DFT results

hausmannite (Mn₃O₄) by r2SCAN+U → mean atomic volume 11.3 Å3/atom [experiment: volume = 11.16 Å³/atom (diffraction)]